Calculated properties

* La6FeGe2S14 [P3]: r2SCAN phonon cutoff frequency 433 cm⁻¹, maximum ωLO(Γ) 433 cm⁻¹, phonon band centre 191 cm⁻¹, θD (from mean phonon frequency) 366 K, largest phonon DOS gap 47 cm⁻¹, vibrational energy at 0 K 35.5 meV per atom
* MgP4O11 (magnesium ultraphosphate) [P2_1/c]: r2SCAN volume 13.0 A^3/atom; vs expt.: volume = 12.92 Å³/atom (diffraction)
* Ba4CrAs4 [P42/nmc]: r2SCAN+rVV10 splitting between the top valence band and the next same-spin band 0.00 eV
* CuInZrTe2Se [Cmcm]: r2SCAN+rVV10 average Bader volume of Cu 14.3 Å3, average Bader volume of In 25.4 Å3, average Bader volume of Zr 14.6 Å3, average Bader volume of Te 35.2 Å3, average Bader volume of Se 26.6 Å3
* Cu2HgSnSe2S2 [Fmm2]: HSE06 + spin-orbit coupling undoped Seebeck coefficient α at 300 K (scattering rate ∝ DOS) -908 uV/K, undoped Seebeck coefficient α at 600 K (scattering rate ∝ DOS) -438 uV/K, undoped Seebeck coefficient α at 900 K (scattering rate ∝ DOS) -281 uV/K
* HfTi3Mn8 [P3m1]: r2SCAN (remark: metallic, and in good metals electrons carry most of the heat) ratio of bulk modulus to shear modulus 0.95, vl 5.40 km/s, transverse speed of sound 3.57 km/s, average speed of sound 3.91 km/s, Debye temp. 476 K, theoretical minimum κL 1.2 W m-1 K-1
* MnGa2I4Br4 [C2/m]: r2SCAN+U+rVV10 total magnetic moment per atom 0.00 μB/atom
* BaAu2GaGe [I-4m2], biaxial ε∥ = -0.75%, (110) plane: PBEsol volume 22.3 A^3/atom
* Fe4Co5 [I4/mmm]: r2SCAN log-log slope of magnetic moment versus volume 0.35, B 201 GPa
* Ag2Au4Ga3 [Cmce]: r2SCAN plasma frequency 5.28 eV, vF,rms 7.73 ×10⁵ m/s, bulk resistivity × electron mean free path 14.4 ×10⁻¹⁶ Ω m², lowest Drude plasma frequency 4.92 eV, maximum Drude plasma frequency 5.68 eV, electrical resistivity times electron mean free path (ρ·λ) for transport along the best axis 12.7 ×10⁻¹⁶ Ω m²
* Y2Se2S [Cmcm], temp. 600 K: r2SCAN median mean free path Λ of thermal energy carriers 3.3 nm, median vg of heat-carrying phonons 2.1 km/s, median lifetime of the phonons responsible for heat conduction 1.8 ps
* Zr4InN [P2/m], neutral Zr interstitial, 24-atom cell: vdW-DF2 (remark: doubtful: the average over energy may be far from the value at the Fermi level itself, and can even change the other way) mean density of states in a window of roughly ±0.4 eV centred on EF 0.786 states/eV per atom
* Mg2AgBr5 [Cmcm]: vdW-DF2 calculated band gap 2.05 eV
* LaScNi2Sn2 [P-3m1]: HISS (remark: without LO-TO splitting) maximum zone-center phonon frequency (no LO-TO splitting) 242 cm⁻¹
* PrPtAl [Pnma]: r2SCAN mean phonon frequency ⟨ω⟩ for Pr atoms 106 cm⁻¹, mean phonon frequency ⟨ω⟩ for Pt atoms 86 cm⁻¹, mean phonon frequency ⟨ω⟩ for Al atoms 238 cm⁻¹
* Sn2SSe [Pmc2_1], freestanding sheet, layer count 3: r2SCAN+rVV10 average nearest-neighbor distance ⟨dNN⟩ 2.657 angstrom, vertical distance between the top and bottom atoms 14.31 angstrom, mean layer spacing 5.689 angstrom
* InCu2Sn4 [R-3m], on the lattice of AgCu2Sn4: r2SCAN lowest zone-center optical phonon frequency (negative if imaginary) 60.97 cm⁻¹
* GaP (gallium phosphide), N-S pair (NP–SP): HSE06 (remark: the host may rearrange around N_P–S_P(-1)) (−1/+1) charge transition level above the VBM 1.89 eV, (−1/+1) charge transition level below the CBM 0.34 eV
* BaDy2CoO5 [Immm]: r2SCAN+U elastic constant C44 49.1 GPa, elastic constant C55 97.1 GPa, elastic constant C66 44.6 GPa
* Ba3ThSe5S2 [Imm2], P dopant on a S site (PS), in the growth regime where the defect forms most readily: r2SCAN+rVV10 with HSE06 band edges defect formation energy with EF halfway between the VBM and CBM 2.19 eV
* Rb2CuMnS4 [Fddd]: r2SCAN+rVV10 rubidium 4p occupation number per atom 6.0, VBM-referenced center of mass of the occupied Rb 4p partial DOS -11.01 eV, copper 3d occupation number per atom 9.5, VBM-referenced center of mass of the occupied Cu 3d partial DOS -2.79 eV, manganese 3d occupation number per atom 5.4, VBM-referenced center of mass of the occupied Mn 3d partial DOS -3.35 eV
* LiBO2 (lithium metaborate) [P2_1/c]: r2SCAN minimum B–O interatomic distance 1.32 angstrom, minimum Li–O interatomic distance 1.93 angstrom
* Mg7Bi5 [C2/m]: r2SCAN+rVV10 plasma frequency 3.28 eV, vF,rms 9.44 ×10⁵ m/s, bulk resistivity × electron mean free path 45.7 ×10⁻¹⁶ Ω m², lowest Drude plasma frequency 0.75 eV, maximum Drude plasma frequency 5.57 eV, electrical resistivity times electron mean free path (ρ·λ) for transport along the best axis 16.2 ×10⁻¹⁶ Ω m²
* Rb4YPu3O12 [I4/mmm]: r2SCAN electron density-of-states effective mass 17 m_e, effective DOS Nc (T = 300 K) 1.8e+21 cm^-3, spacing of the two lowest conduction bands in the spin channel of the CBM 0.00 eV, spin splitting between the conduction band edges 0.04 eV, hole effective mass 3.6 m_e, density of states effective mass of holes 3.8 m_e
* MgNi4S5 [I4/mmm]: r2SCAN+rVV10 D_calc 4.77 g cm⁻³, ΔE vs. competing phases 62 meV per atom, cohesion energy 4.37 eV per atom
* Ca3MnCl8 [R-3m]: r2SCAN+U+rVV10 energy of exfoliation 10.6 meV/Å², E_exfoliation 49 meV per atom, monolayer ionization energy 7.60 eV, monolayer electron affinity 2.84 eV
* inverse perovskite Sc3InC: HSE06 + spin-orbit coupling equilibrium electron-hole pair density of the undoped crystal at 300 K 8.4e+19 cm^-3, equilibrium electron-hole pair density of the undoped crystal at 600 K 1.2e+20 cm^-3, equilibrium electron-hole pair density of the undoped crystal at 900 K 1.8e+20 cm^-3
* Pt5PbSi [P4/mmm], CB electrons: HSE06 + spin-orbit coupling 900 K Seebeck coefficient when doped to 1e+18 carriers per cubic centimeter -1 uV/K, 900 K Seebeck coefficient when doped to 1e+19 carriers per cubic centimeter -1 uV/K, 900 K Seebeck coefficient when doped to 1e+20 carriers per cubic centimeter -2 uV/K, 900 K Seebeck coefficient when doped to 1e+21 carriers per cubic centimeter -14 uV/K
* PrOBr (praseodymium oxybromide) [P4/nmm], N dopant on an O site (NO), in the growth regime where the defect forms most readily: r2SCAN+rVV10 with HSE06 band edges E_f(q = +2, EF = E_VBM) -1.32 eV, E_f(q = +1, EF = E_VBM) 0.41 eV, E_f(q = -1, EF = E_VBM) 3.44 eV
* film of Ta2N(10-10) on cubic ZnS(110): r2SCAN+rVV10 with HSE06 band edges (remark: this method failed a lab check: a barrier's change between two metals on one substrate) barrier height ΦBn 0.970 eV, barrier height ΦBp 2.43 eV
* MnPaTiO6 [C2/c]: r2SCAN+U minimum Ti–O interatomic distance 1.86 angstrom, minimum Mn–O interatomic distance 1.94 angstrom, minimum Pa–O interatomic distance 2.13 angstrom
* MnFe2NiAl4 [R-3m]: r2SCAN D_calc 5.53 g cm⁻³, ΔE vs. competing phases 49 meV per atom, cohesion energy 4.29 eV per atom, total DOS at the Fermi energy 0.48 per eV per atom